First-principles data

Compound	Symmetry	Case	Theory	Result	lab value
Mg$_{3}$CuCl$_{8}$	C2/m	-	r2SCAN+rVV10	energy above the hull (EAH) 18 meV/atom; cohesion energy 3.53 eV per atom; volumetric mass density 2.68 g/cm^3	-
CsTbCdTe3	Cmcm	at 300 K	r2SCAN+rVV10	median speed of the phonons responsible for heat conduction along the hardest heat-flow direction 0.70 km s⁻¹; median heat-carrier lifetime in the least thermally conductive direction 15 ps	-
chalcopyrite MgSnAs2	I-42d	(101) surface	r2SCAN	surface energy σ 0.73 J/m^2	-
IrZnLa$_{2}$O$_{6}$	R$\bar{3}$	-	r2SCAN	electron occupation of the 5d subshell per iridium atom 6.7; occupied Ir 5d band centre relative to the VBM -3.51 eV; electron occupation of the 2p subshell per oxygen atom 4.9; occupied O 2p band centre relative to the VBM -3.91 eV	-
Ta$_{2}$ZnSr$_{3}$O$_{9}$	P$\bar{3}$m1	-	HSE06	calculated band gap 5.00 eV	-
NpBiTl$_{2}$S$_{4}$	P2/m	-	r2SCAN+rVV10	mean Bader effective charge Q$_{B}$ of Tl 0.60 e; mean Bader effective charge Q$_{B}$ of Bi 1.35 e; mean Bader effective charge Q$_{B}$ of Np 1.87 e; mean Bader effective charge Q$_{B}$ of S -1.11 e	-
Y2Cu3AuGa4	P-4m2	-	r2SCAN	partial DOS of Y 4d states at E$_{F}$ per eV and Y atom 0.81; partial DOS of Cu 3d states at E$_{F}$ per eV and Cu atom 0.13; partial DOS of Au 5d states at E$_{F}$ per eV and Au atom 0.13; partial DOS of Ga 4s states at E$_{F}$ per eV and Ga atom 0.046; partial DOS of Ga 4p states at E$_{F}$ per eV and Ga atom 0.41	-
RuGa$_{2}$O$_{5}$	C2/c	-	r2SCAN	calculated band gap 0.00 eV	-
SnGeSiO$_{6}$	P312	-	r2SCAN	Frohlich constant for electrons 1.20; binding energy of the electron polaron 105 meV; electron effective mass including polaronic renormalisation 0.36 mₑ; ⟨ħω_LO⟩ 86 meV	-
Pd$_{4}$CaP$_{2}$	P4$_{2}$/mnm	-	r2SCAN	partial DOS of Ca 3d states at E$_{F}$ per eV and Ca atom 0.31; partial DOS of Pd 4d states at E$_{F}$ per eV and Pd atom 0.43; partial DOS of P 3p states at E$_{F}$ per eV and P atom 0.64	-
LaF$_{3}$	P$\bar{3}$m1	-	r2SCAN	atomic volume 17.9 Å³/atom	LaF3 (P-3c1): volume = 13.74 Å³/atom (diffraction)
Ga$_{2}$AuAgTe$_{4}$	I$\bar{4}$	-	HSE06+SOC	undoped Seebeck coefficient at 300 K -638 μV K⁻¹; undoped Seebeck coefficient at 600 K -341 μV K⁻¹; undoped Seebeck coefficient at 900 K -227 μV K⁻¹	-
RbKTeO3	P-3	-	HSE06	calculated band gap 4.75 eV	-
AgCaSb(010)	Pnma	6.8 Å thin film	HSE06	calculated smallest direct gap 0.872 eV	-
FeHf$_{2}$Si	Cmcm	-	MACE-MPA-0 (machine-learned potential)	lowest Γ-point phonon frequency excluding acoustic modes (imaginary reported as negative) 53.05 cm-1	-
RuCo$_{3}$V$_{2}$	Cmmm	-	r2SCAN	C$_{11}$ 279 GPa; C$_{12}$ 148 GPa; C$_{13}$ 175 GPa; C$_{22}$ 294 GPa; C$_{23}$ 168 GPa; C$_{33}$ 334 GPa	-